Computed values

tetragonal VW2Mn5B2 [P4/mbm, no. 127] by r2SCAN => sizes of spin moments (with spin-orbit coupling, V) 0.77 μB, sizes of spin moments (with spin-orbit coupling, W) 0.23 μB, net spin moment (with spin-orbit coupling) 2.79 μB per formula unit
hexagonal V2Cr3Ge [P6_3/mmc, no. 194] by r2SCAN => reflectance (450 nm) 63 %, reflectance (550 nm) 60 %, reflectance (633 nm) 60 %, reflectance (650 nm) 61 %
Mn3Ni20P6 [Fm-3m] by r2SCAN => energy of formation -0.43 eV/atom
orthorhombic LiBa3GaP2H2S (0 0 1) surface [Pmm2, no. 25] by r2SCAN => surface energy 0.64 J/m2
tetragonal Sr2Cu2ZnO2Se2 [I4/mmm, no. 139] by r2SCAN => highest mode slope 8.9 cm-1/GPa, highest mode Gruneisen parameter 1.37, least Gruneisen parameter of modes from 50 cm-1 0.73, bulk modulus 77 GPa
RbCu2HfCl8 [P-1] by HSE06 => calculated least direct gap 1.08 eV, calculated band gap with spin-orbit coupling 1.08 eV
orthorhombic MgTe2O5 [Pbcn, no. 60], electrons as charge carriers by HSE06+SOC => Seebeck coefficient at 300 K (doping 1e+18 per cm³) -527 μV/K, Seebeck coefficient at 300 K (doping 1e+19 per cm³) -332 μV/K, Seebeck coefficient at 300 K (doping 1e+20 per cm³) -158 μV/K, Seebeck coefficient at 300 K (doping 1e+21 per cm³) -49 μV/K
Mg3Pd2Ag2 [C2/m] by r2SCAN => nearest neighbours (Mg–Pd) 2.71 Å, nearest neighbours (Mg–Ag) 2.77 Å
monoclinic Rh3SnTe5 [P2/m, no. 10] by r2SCAN => electrons per atom (filled shells, Rh 4d) 8.3, band centre from the Fermi level (filled shells, Rh 4d) -3.12 eV, electrons per atom (filled shells, Sn 5s) 1.6, band centre from the Fermi level (filled shells, Sn 5s) -7.38 eV, electrons per atom (filled shells, Sn 5p) 2.4, band centre from the Fermi level (filled shells, Sn 5p) -3.15 eV
rhombohedral NiTeS2 [R-3m, no. 166], neutral S vacancy, 28-atom cell, from the pure elements by r2SCAN (remark: doubtful: a reported test of magnetic order or of stability may not show what is said of it) => defect formation energy 0.33 eV
cubic Sr(NO3)2 [Pa-3, no. 205], on the r2SCAN structure by HSE06 (remark: on the structure from r²SCAN, of the electrons alone, at long wavelengths) => refractive index 1.55, birefringence 0.000; vs observed: refractive index = 1.587 (powder, at 589 nm, grain immersion)
V7C3 [Pnma] by r2SCAN => mean Bader basin volume (V) 10.0 Å³, mean Bader basin volume (C) 10.9 Å³
Hf2Zr2Hg2C3 [P-3m1], (01-13) surface, slab: large by BEEF-vdW, on RPBE's structures => adsorption energy of O by BEEF-vdW -1.89 eV
trigonal BaMnWO6 [P312, no. 149] by CHGNet 0.3.0 (machine-learned potential) => shear modulus (Hill average) 28.15 GPa, Young's modulus (Hill average) 74.93 GPa, elastic constant C11 137.9 GPa, elastic constant C12 70.67 GPa, elastic constant C13 46.95 GPa, elastic constant C33 87.28 GPa
cubic Ca6Fe7V3O24 [I-43d, no. 220] by r2SCAN+U => magnetisation 0.12 T; vs observed: Ca3Fe2(Fe1.5V1.5)O12 (alloy, garnet, Ia-3d): saturation moment per atom = 0.115 μB (ceramic, extrapolated to 0 K)
rhombohedral ordered Ga1.5Al0.5O3 [R-3, no. 148], at 300 K by r2SCAN => lattice thermal conductivity 13 W/(m K), isotopically pure lattice thermal conductivity 13 W/(m K), lattice thermal conductivity in 100 nm grains 7.0 W/(m K), lattice thermal diffusivity 4.0 mm²/s, isochoric heat capacity 3.17 MJ/(m³ K), heat capacity weighted anharmonic linewidth percent of frequency 1.6
monoclinic ordered In0.125Ga0.375Al0.5I2 [P2, no. 3] by HSEsol => calculated least direct gap 3.59 eV, density 4.34 g/cm³, energy above competing phases 2 meV/atom
CuHgPO4 [C2/m] by HSE06 => calculated band gap 3.78 eV
trigonal NiTeS [P3m1, no. 156] by r2SCAN+rVV10 => plasma frequency 4.32 eV, rms Fermi velocity 5.90 ×10⁵ m/s, resistivity times mean free path 16.5 ×10⁻¹⁶ Ω m², lowest plasma frequency 4.25 eV, highest plasma frequency 4.36 eV, resistivity times mean free path along best axis 16.1 ×10⁻¹⁶ Ω m²
monoclinic Rb2Au2PaTe4 [C2/m, no. 12] by r2SCAN+rVV10 => hole mass (along b) 2.3 m_e
tetragonal Zr2Ti2VN5 [I4mm, no. 107] by PET-OMat-S (machine-learned potential) => shear modulus (Hill average) 132.7 GPa, Young's modulus (Hill average) 337.1 GPa, elastic constant C11 426.0 GPa, elastic constant C12 194.5 GPa, elastic constant C13 126.4 GPa, elastic constant C33 455.6 GPa
AlInAs2(112) [P-4m2] [zincblende (110)]/Ba2BiSbO6(11-20) [R-3] interface by r2SCAN+rVV10 with HSE06 band edges => valence offset (film less substrate) 0.96 eV
monoclinic CuAuAl [C2/m, no. 12] by r2SCAN => electrons per atom (filled shells, Cu 3d) 9.8, band centre from the Fermi level (filled shells, Cu 3d) -3.03 eV, electrons per atom (filled shells, Au 5d) 9.6, band centre from the Fermi level (filled shells, Au 5d) -5.77 eV, electrons per atom (filled shells, Al 3p) 2.3, band centre from the Fermi level (filled shells, Al 3p) -4.12 eV
triclinic NO2 [P-1, no. 2], at 1.5 GPa by LDA (remark: doubtful) => hole mass (harmonic mean over directions) 1.143 m_e